DFT results

When lead metagermanate (PbGeO₃) in P3̄1c is calculated with r2SCAN+rVV10, the bulk modulus B is 47 GPa. Measurements on PbGeO3 (Pm-3m) find a bulk modulus of 196 GPa (powder, Birch-Murnaghan fit to diamond-anvil-cell P-V data).